Computed values

CsIr3Te8 (space group P-1)
functional: r2SCAN
G-modulus: 15 GPa
Young's modulus (Y): 38 GPa

CsK<sub>2</sub>LaV<sub>2</sub>O<sub>8</sub> (space group P2<sub>1</sub>/m, #11)
functional: r2SCAN
V–O nearest-neighbor distance: 1.68 angstrom
La–O nearest-neighbor distance: 2.42 angstrom
K–O nearest-neighbor distance: 2.76 angstrom
Cs–O nearest-neighbor distance: 2.81 angstrom

SrPtIn<sub>2</sub> (space group Cmcm, #63), neutral Pt vacancy (VPt), Pt-rich conditions
functional: r2SCAN
formation enthalpy: 2.20 eV

RhIr (space group R-3m)
functional: r2SCAN
mean atoms-in-molecules (AIM) basin volume for Rh: 13.2 Å^3
mean atoms-in-molecules (AIM) basin volume for Ir: 14.7 Å^3

W<sub>2</sub>RhIr<sub>5</sub> (space group Amm2, #38)
functional: r2SCAN
volume-normalised absorption cross-section of a small spherical particle in water over 400–700 nm: 6.0 μm²/μm³
volume-normalised absorption cross-section of a small spherical particle in water over 700–1350 nm: 3.5 μm²/μm³

Cs<sub>2</sub>CuBrCl<sub>6</sub> (space group I4/mmm, #139)
functional: PBEsol
remark: doubtful: two programs disagree under PBEsol
hole effective mass m<sub>h</sub>* harmonically averaged over directions: 0.628 m₀

Mn2CuGa (space group P4/mmm)
functional: r2SCAN
energy relative to the most stable decomposition products: 43 meV atom⁻¹
density of states at the Fermi energy: 0.41 per eV per atom

AgCdCl<sub>3</sub> (space group C2/m, #12)
functional: r2SCAN
r2SCAN band gap without spin-orbit coupling: 2.51 eV

barium bismuthate (space group R-3, #148)
functional: r2SCAN
bare plasma frequency ω<sub>pl</sub>: 0.50 eV
square root of the mean-square Fermi velocity: 2.41 ×10⁵ m/s
ρλ: 489 ×10⁻¹⁶ Ω m²
smallest intraband plasma frequency: 0.12 eV
max. plasma freq.: 0.60 eV
ρλ product along the best axis: 333 ×10⁻¹⁶ Ω m²

wurtzite indium nitride
functional: r²SCAN+D3
a-axis length: 3.537 angstrom
cell length c: 5.703 angstrom
measured: a = 3.533, c = 5.693 Å (300 K)

chalcopyrite zinc tin antimonide, [110] axis strained uniaxially by +1.6%
functional: PBEsol
computed bandgap energy: 0.00 eV
measured: unstrained ZnSnSb2 (I-42d): band gap = 0.4 eV

Hf2CuZn3 (space group Pmm2)
functional: r2SCAN
Cu–Zn nearest-neighbor distance: 2.44 angstrom
smallest zinc–zinc separation d<sub>min</sub>: 2.45 angstrom
Hf–Cu nearest-neighbor distance: 2.85 angstrom
Hf–Zn nearest-neighbor distance: 2.85 angstrom

Pd3Ag2Au4 (space group C2/m)
functional: r2SCAN
V<sub>zz</sub>(Ag): 0.74 ×10²¹ V/m²

InGa3N4 (space group P3m1), electrons
functional: HSE06 + spin-orbit coupling
Seebeck coefficient S at T = 300 K and doping concentration 1e+18 cm⁻³: -270 μV/K
Seebeck coefficient S at T = 300 K and doping concentration 1e+19 cm⁻³: -104 μV/K
Seebeck coefficient S at T = 300 K and doping concentration 1e+20 cm⁻³: -27 μV/K

lanthanum metaborate (space group P2<sub>1</sub>, #4)
functional: HSE06
computed minimum direct band gap: 7.22 eV
density ρ: 5.02 g/cm³
energy relative to the most stable decomposition products: 17 meV atom⁻¹
measured: LaB3O6 (C2/c): density = 4.2 g/cm³ (single crystal, X-ray density, X-ray diffraction)

Ca2InBi5 (space group I4/mmm)
functional: r²SCAN+rVV10
N(E<sub>F</sub>) including spin-orbit coupling: 0.57 per eV per atom

Li<sub>2</sub>PbI<sub>4</sub> (space group Imma, #74)
functional: PET-OMat-S (machine-learned potential)
lowest zone-centre optic mode frequency (negative when imaginary): -127.1 1/cm

CaU(PO<sub>4</sub>)<sub>2</sub> (space group Pnma, #62)
functional: r²SCAN+U
ratio of bulk modulus to shear modulus: 2.47
longitudinal speed of sound: 6.14 km s⁻¹
shear wave velocity: 3.15 km s⁻¹
average sound velocity: 3.52 km s⁻¹
Debye temperature θ<sub>D</sub>: 452 K
κ<sub>min</sub>: 1.3 W/(m K)

Ag<sub>3</sub>Ga<sub>2</sub>Sn (space group Cmcm, #63)
functional: r2SCAN
unscreened free-carrier plasma energy ħω_p: 6.76 eV
minimum unscreened plasma energy over polarizations: 6.28 eV
lowest volume plasmon energy E<sub>p</sub>: 11.62 eV
−Re(ε)/Im(ε) at a wavelength of 633 nm: 1.1
solar absorptance of an opaque sample: 22 %
visible light transmission (VLT) through a 10 nm film: 20 %

Sc<sub>2</sub>RuZn<sub>2</sub> (space group I4/mmm, #139)
functional: r2SCAN
volume per atom: 16.9 Å^3/atom

Sc-Ni-Ir-Al compound Sc₂NiIrAl₄ (space group No. 38)
functional: r2SCAN
remark: metallic, and in good metals electrons carry most of the heat
ratio of bulk modulus to shear modulus: 1.91
longitudinal speed of sound: 5.99 km s⁻¹
shear wave velocity: 3.33 km s⁻¹
average sound velocity: 3.71 km s⁻¹
Debye temperature θ<sub>D</sub>: 434 K
κ<sub>min</sub>: 1.1 W/(m K)

CsK<sub>2</sub>In<sub>3</sub>F<sub>12</sub> (space group R-3m, #166)
functional: r2SCAN
V<sub>zz</sub>(Cs): 6.92 ×10²¹ V/m²
asymmetry parameter η of the Cs EFG tensor: 0.00
unsigned quadrupole coupling constant (QCC) of Cs: 0.574 MHz
highest Cs NQR frequency: 0.123 MHz
V<sub>zz</sub>(K): -1.17 ×10²¹ V/m²
asymmetry parameter η of the K EFG tensor: 0.00

Ag<sub>5</sub>Au<sub>5</sub>Zn<sub>2</sub> (space group C2/m, #12)
functional: r2SCAN
bare plasma frequency ω<sub>pl</sub>: 7.12 eV
square root of the mean-square Fermi velocity: 11.3 ×10⁵ m/s
ρλ: 11.5 ×10⁻¹⁶ Ω m²
smallest intraband plasma frequency: 6.86 eV
max. plasma freq.: 7.40 eV
ρλ product along the best axis: 10.8 ×10⁻¹⁶ Ω m²

Sr<sub>2</sub>Ir<sub>2</sub>In (space group Immm, #71)
functional: r2SCAN
V<sub>zz</sub>(Sr): -8.24 ×10²¹ V/m²
asymmetry parameter η of the Sr EFG tensor: 0.48
unsigned quadrupole coupling constant (QCC) of Sr: 60.7 MHz
highest Sr NQR frequency: 9.93 MHz
V<sub>zz</sub>(In): 22.9 ×10²¹ V/m²
asymmetry parameter η of the In EFG tensor: 0.39